Crystal; Space group; Case; expt.; Theory; Result
Ni3AgIn2; P-6m2; -; -; MACE-MPA-0 (machine-learned potential); "elastic stiffness constant C44 29.57 GPa; ν_H 0.305; v_L (polycrystal) 4.200 km/s; speed of sound (shear waves, polycrystal) 2.224 km/s; Debye temperature from elastic constants 286.6 K"
KLaSe₂ (potassium lanthanum selenide); R-3m, no. 166; -; -; r2SCAN+rVV10; "Debye-averaged speed of sound 2.48 km/s; fastest elastic wave speed in any crystal direction 4.37 km/s; lowest elastic wave velocity along any direction 1.95 km/s; acoustic impedance Z (polycrystal) 17.1 MRayl; minimum lattice thermal conductivity at 300 K (Cahill model) 0.45 W m⁻¹ K⁻¹"
NaIO2F2; Cmcm; -; -; DD-r2SCANH with spin-orbit coupling; offset of the lowest direct gap above the band gap computed with DD-r²SCANH 0.13 eV
Mo₂S₂SeTe; P3m1, no. 156; -; -; SCAN; theoretical VBM–CBM gap 0.31 eV
Y-Co-Ga compound YCoGa₅; P4/mmm, no. 123; -; -; DFT (r2SCAN); "D_calc 6.96 g/cm3; decomposition energy ΔE_d (compound minus competing phases) -1 meV per atom; energy of cohesion 3.74 eV per atom; DOS at E_F 0.26 per eV per atom"
Pb; Fm-3m; -; shear modulus = 5.59 GPa (fcc), Young's modulus = 16 GPa, C11 = 49.66 GPa (fcc, single crystal, 296 K, adiabatic), C12 = 41.4 GPa (single crystal, 293 K, isothermal), C44 = 14.4 GPa (fcc, single crystal, 298 K), Poisson's ratio = 0.44 (polycrystal, 295 K); DFT-PBEsol; "isotropic shear modulus μ (Hill approximation) 12.13 GPa; VRH-averaged elastic modulus E 33.48 GPa; elastic stiffness constant C11 54.68 GPa; elastic stiffness constant C12 42.77 GPa; elastic stiffness constant C44 19.45 GPa; ν_H 0.381"
Al₃SiCN₃; Pmn2₁, no. 31; -; -; r2SCAN+D4; enthalpy of formation -1.32 eV per atom
ScOsO₄ (scandium osmium oxide); P2/c, no. 13; -; -; DFT (r2SCAN); enthalpy of formation -2.23 eV per atom
anticotunnite sodium monosulfide; -; -; -; DFT (r2SCAN); "shallow-donor binding energy in the hydrogenic effective-mass approximation 56.59 meV; hydrogenic donor radius 13.3 Å; total (electronic + ionic) dielectric constant ε_0 for screening of a point charge 9.8"
MnMg₂PI₃; P3m1, no. 156; -; -; r2SCAN+rVV10; "D_calc 4.39 g/cm3; energy of cohesion 3.14 eV per atom"
LiFeS₂ (lithium iron sulfide); I-42d, no. 122; -; -; DFT (r2SCAN); "D_calc 2.67 g/cm3; energy of cohesion 3.99 eV per atom"
Sr-Hg-Sn compound Sr₂HgSn; Cmcm, no. 63; -; -; r2SCAN+rVV10; volume 31.4 Å³ per atom
ThCoSi₂ (thorium cobalt silicide); Cmcm, no. 63; -; -; DFT (r2SCAN); "shear modulus μ 80 GPa; Young modulus 203 GPa"
rock-salt RbCl; Fm-3m; -; band gap = 8.2 eV (rocksalt, 80 K, direct, Γ15(3/2)-Γ1 interband threshold, optical absorption); hybrid DFT (HSE06); theoretical VBM–CBM gap 6.18 eV
NaBaPtH₅ (sodium barium platinum hydride); Imm2, no. 44; -; -; DFT (r2SCAN); total magnetic moment per atom 0.00 μB/atom
SnGeSi2O8; Immm; on the lattice of TiGeSi2O8; -; r2SCAN+rVV10; theoretical VBM–CBM gap 3.91 eV
KSbO2; C2/c; -; -; rev-vdW-DF2; total magnetic moment per atom 0.00 μB/atom
RbTlO (rubidium thallium oxide); C2/m, no. 12; -; -; DD-r2SCANH with spin-orbit coupling; offset of the lowest direct gap above the band gap computed with DD-r²SCANH 0.64 eV
In₂MoS₂ (indium molybdenum sulfide); P3m1, no. 156; wavelength: 633, thickness: 10; -; r2SCAN+rVV10, from the optical spectrum; Drude plasma frequency 5.92 eV
Ga-doped Ge (10^20.4 cm⁻³) grown at 600 °C; -; -; -; VASP (PBEsol with hybrid band edges); "log10 p (cm^-3) 20.40; acceptor level measured from the valence-band edge 0.00817 eV"
MnCo₂PdN (manganese cobalt palladium nitride); P4₂/mmc, no. 131; -; -; DFT (r2SCAN); "D_calc 8.53 g/cm3; decomposition energy ΔE_d (compound minus competing phases) 53 meV per atom; energy of cohesion 4.52 eV per atom; DOS at E_F 0.33 per eV per atom"
Ba(N3)Cl; P21/m; -; -; r2SCAN, of the electrons alone, at long wavelengths; "RI 1.754; birefringence Δn 0.326"
Y-Sn compound YSn₃; Pm-3m, no. 221; fixed YIn₃ cell; -; DFT-PBEsol; "minimum optical phonon frequency ω_min at the Γ point (imaginary modes negative) 84.68 cm^-1; e-ph coupling constant 0.845; mean free path of electrons at 300 K 5.504 nm"
PbZnS₂ (lead zinc sulfide); P-4m2, no. 115; -; -; hybrid DFT (HSE06); theoretical VBM–CBM gap 1.30 eV